DFT results

As measured, Ca2N (R-3m) has a volume of 24.02 Å³/atom (298 K, diffraction). According to PBE, Ca2N (R-3m) has a volume of 24.0 Å³/atom.

According to PBEsol, HgZnSSe (R3m) has a lowest optical phonon at the zone centre (negative if imaginary) of 30.82 cm⁻¹.

Measurements on CaWO4 (I41/a) find a volume of 13.04 Å³/atom (298 K, diffraction). According to PBEsol, scheelite calcium tungstate has a volume of 12.8 Å³/atom.

At the r2SCAN+rVV10 level, MgMn2Te3 (P63/mcm) shows a formation energy of -0.69 eV/atom.

At the PBE level, D022 titanium trialuminide (under 3 GPa) shows a density of states within about 0.2 eV of the Fermi level of 0.425 states/eV per atom and a mean Fermi velocity of 4.705 10⁵ m/s.

According to r2SCAN, Sn3SeS2 (P3) (remark: without LO-TO splitting) has a highest zone-center phonon frequency of 284 cm-1.

According to r2SCAN, K2AuAlAs2 (Pmma) has a density of 4.53 g/cm³, an energy above competing phases of 119 meV/atom, a cohesive energy of 2.94 eV/atom and a states at Fermi level of 0.05 per eV per atom.

According to PBEsol, Sc2InAlN4 (R3m) has a volume of 10.8 Å³/atom.